First-principles data

zinc-blende SZn; r2SCAN meta-GGA; hole mass (harmonic mean over directions): 0.395 m_e; vs lab value: hole mass 0.59 m_e (zincblende, 300 K)
Ba2Be2O(BO3)2 in P312; r2SCAN meta-GGA; magnetic moment: 0.00 μB per atom
rutile O2Sn in P4_2/mnm, #136, uniaxial strain ε = -0.5% along [001]; rigid-ion Morse (force field); volume: 11.9 Å³ per atom; vs lab value: unstrained O2Sn (P42/mnm): volume 11.92 Å³/atom (diffraction)
Al3ClNa4O12Ti3 in P1, #1; r2SCAN meta-GGA; formation energy: -2.87 eV per atom
rock-salt ScN in Fm-3m, neutral Li interstitial, 32-atom cell; DFT (PBEsol); density of states within about 0.4 eV of the Fermi level: 0.078 states/eV per atom
AgMgS3Y in P3m1, #156, gap: HSE06, wavelength: 589, thickness: 500; DFT (PBEsol); calculated Kane energy of the transition across the least direct gap: 1.25 eV
GeNa2S3 in Cc, #9; r2SCAN+rVV10; volume: 22.6 Å³ per atom
CoGePdSi in P2_1, #4; DFT (PBEsol); shortest distance between two atoms: 2.392 Å
SrTa4W3As2 in P4/mmm; r2SCAN meta-GGA; magnetic moment: 0.00 μB per atom
Br3Rb in Pnma, #62, start: HSE06; derived from G0W0 from HSE06; widening of HSE06's gap by G0W0: 1.54 eV
AlInP2 in P3m1, #156; DFT (PBEsol); hole mass (harmonic mean over directions): 0.296 m_e; shear modulus (Hill average): 36.98 GPa; Young's modulus (Hill average): 95.39 GPa; elastic constant C11: 128.4 GPa; elastic constant C12: 54.02 GPa
Cd2ZnS3 in P3m1; HSE06@PBE; calculated smallest direct gap: 2.221 eV
GaN2Sc in R-3m, #166, pressure: 16 GPa; DFT (PBEsol); lattice constant a: 3.046 Å; lattice constant c: 14.44 Å; density: 6.127 g/cm³; mean distance to the nearest neighbour: 2.117 Å; shortest distance from Sc to its first shell of neighbours: 2.160 Å; longest distance from Sc to its first shell of neighbours: 2.160 Å
Br4Cl4PbY2 in C2/m, #12; rev-vdW-DF2; lowest optical vibration at Γ: 24 cm⁻¹; highest vibration at Γ, without the longitudinal shift: 266 cm⁻¹
O3PbTl in R3c, #161; r2SCAN meta-GGA; width of the clear window above the lowest plasmon: 0.40 eV; width of the hyperbolic range of photon energy: 0.11 eV; chroma C*: 11; lightness L*: 45; redness a*: -2; yellowness b*: -10
Co2KO5Y in P-42_1m, #113; r2SCAN+U; largest atomic moment: 2.77 μB; magnetisation: 0.00 T; lead of parallel spins over the best other order: -291 meV per magnetic atom
CsF3In in Fm-3m, #225; HSE06 hybrid DFT; calculated least direct gap: 4.26 eV
ThTcPO in P4/nmm; r2SCAN meta-GGA; density: 9.50 g/cm³; energy above competing phases: 3 meV/atom; states at Fermi level: 0.43 per eV per atom
vacancy-ordered double perovskite Br6Cs2Sn in Fm-3m, #225; r2SCAN+rVV10; lowest optical vibration at Γ: 39 cm⁻¹; highest vibration at Γ, with the longitudinal shift: 229 cm⁻¹; mean frequency of the polar vibrations: 72 cm⁻¹
B4MgTc in Pbam, #55; a learned potential, quasi-harmonic to first order, on a structure that the potential relaxed and DFT didn't; mean linear thermal expansion at 300 K by a learned potential: 5.9 10⁻⁶/K; mean linear thermal expansion from 300 to 1000 K by a learned potential: 7.7 10⁻⁶/K; mean Grüneisen parameter at 300 K by a learned potential: 1.30; thermal pressure coefficient at 300 K by a learned potential: 3.65 MPa/K; thermal expansion along a at 300 K by a learned potential: 5.1 10⁻⁶/K; thermal expansion along b at 300 K by a learned potential: 6.8 10⁻⁶/K
rock-salt CaO in Fm-3m, #225; r2SCAN meta-GGA; density: 3.38 g/cm³; energy above competing phases: -965 meV/atom; cohesive energy: 5.68 eV/atom; vs lab value: density 3.4 g/cm³ (lime, cubic), cohesive energy 1062.5 kJ/mol, or 5.506 eV per atom (298 K, enthalpy of atomisation at 298.15 K)
AuF4Na in I4/mcm, #140; r2SCAN meta-GGA; density: 5.98 g/cm³; cohesive energy: 3.25 eV/atom; vs lab value: density 5.88 g/cm³ (KBrF4 type, powder, X-ray density)
CsKSn2O3 in R32, start: HSE06; derived from G0W0 from HSE06; widening of HSE06's gap by G0W0: 0.98 eV
NaRh2GaP in I4mm; r2SCAN+rVV10; density: 6.72 g/cm³; energy above competing phases: 29 meV/atom; cohesive energy: 4.56 eV/atom; states at Fermi level: 0.42 per eV per atom